HSE06 hybrid DFT predicts that LuSBr (space group Pmmn) has a computed E_gap of 3.84 eV.
r2SCAN meta-GGA predicts that Li4MnOF4 (space group I4/mmm) has a computed E_gap of 2.22 eV.
HSE06@PBE predicts that BeZnSeTe (space group R3m) (ε_[0001] = +2%, uniaxial) has a computed E_gap of 2.26 eV.
HSE06 hybrid DFT predicts that Cs2O (space group R-3m) has a computed E_gap of 1.56 eV. When it is measured, the band gap is 2.0 eV (n-type).
LDA+U gives a sheet of SnO a computed E_gap of 2.84 eV.
HSE06+D3 gives Sr3Pb5TeBr14 (space group Imm2) a computed E_gap of 2.80 eV.
HSE06 hybrid DFT predicts that anhydrous magnesium sulfate (space group Cmcm) has a computed E_gap of 7.78 eV.
HSE06 hybrid DFT predicts that Ba(N3)2 (space group P21/m) has a computed E_gap of 5.12 eV.
r2SCANh gives K2NiF4-type Ba2ZrO4 a computed E_gap of 4.47 eV.
DFT (PBE) gives the (10-10) surface of Mn3Ir (space group P63/mmc) (8.9 Å thick film) (remark: doubtful) a computed E_gap of 0.00 eV. As measured, bulk Mn3Ir (L12 (AuCu3 type), Pm-3m) has a band gap of 0 eV (metallic, no gap).
HSE06 hybrid DFT predicts that double perovskite lanthanum zinc titanate has a computed E_gap of 4.69 eV. Measurements on it find a band gap of 3.9 eV (powder, diffuse reflectance).
r2SCAN meta-GGA predicts that Cs2HgPdF6 (space group I4/mmm) (spin-unpolarized) has a computed E_gap of 1.40 eV.
r2SCAN+rVV10 gives La2NiI (space group P63/mmc) (spin-unpolarized) a computed E_gap of 0.00 eV.
r2SCAN meta-GGA gives W2AuBe2 (space group P4/mbm) a computed E_gap of 0.00 eV.
HSE06 hybrid DFT gives CsWO3F (space group P1) a computed E_gap of 3.19 eV.
TPSS gives ordered Sc0.5Ga0.5N (space group P3m1) (P = 5 GPa) a computed E_gap of 2.30 eV.